DFT results

formula  symmetry  system  theory  volume [Å³ per atom]  observed
CaZn2  #74  -  BEEF-vdW  22.0  -
K2Li4BiAs  #25  -  MACE-MPA-0+D3(BJ) (machine-learned potential)  24.6  -
CsK2I3  #164  -  DFT (r2SCAN)  49.0  -
MgRu3B4  #63  -  DFT (r2SCAN)  10.3  -
TlCa2PuBr8  #10  -  r2SCAN+rVV10  34.6  -
WFe3  #63  -  DFT (r2SCAN)  12.5  -
Na3TbTm2Te6  #12  -  r2SCAN+rVV10  30.6  -
Cs2RbScF6  #225  -  DFT (r2SCAN)  20.6  -
Y2AgZn4Al3  #115  -  DFT (r2SCAN)  18.6  -
ordered AgIn0.5Al0.5O2  #164  -  MACE-MPA-0+D3(BJ) (machine-learned potential)  13.0  -
SrCa2SiO  #123  -  DFT (r2SCAN)  22.4  -
CaMg3La2Ir4  C222  -  DFT (LDA)  20.4  -
ZrSnS4  #31  -  rev-vdW-DF2  23.1  -
CCl3F3Si  #12  -  SevenNet-l3i5+D3(BJ) (machine-learned potential)  21.5  volume = 21.24 Å³/atom (diffraction)
V4AuAlC2  #187  -  DFT (PBEsol)  11.9  -
Zr2NiGeSi  C2/m  -1.2% biaxial strain in the (001) plane  DFT (r2SCAN)  16.2  -